{"compound": "pyrite-type cadmium peroxide", "method": "hybrid DFT (HSE06)", "volume [Å³ per atom]": 12.5}
{"compound": "Al-Ru compound AlRu", "space_group": "P63/mmc, #194", "method": "MACE-MPA-0 (machine-learned potential)", "shear modulus (Hill average) [GPa]": 70.90, "Young's modulus (Hill average) [GPa]": 187.3, "elastic constant C11 [GPa]": 250.3, "elastic constant C12 [GPa]": 102.2, "elastic constant C13 [GPa]": 152.2, "elastic constant C33 [GPa]": 276.4, "observed": "AlRu (Pm-3m): shear modulus = 106 GPa (polycrystal, experimental column of Table 8), Young's modulus = 271 GPa (polycrystal, experimental column of Table 8)"}
{"compound": "MoP", "space_group": "P-6m2", "method": "DFT (r2SCAN)", "resistivity at 300 K [μΩ cm]": 11.1}
{"compound": "potassium gold sulfide KAuS2", "space_group": "P4/mbm, #127", "method": "hybrid DFT (HSE06)", "calculated least direct gap [eV]": 2.36}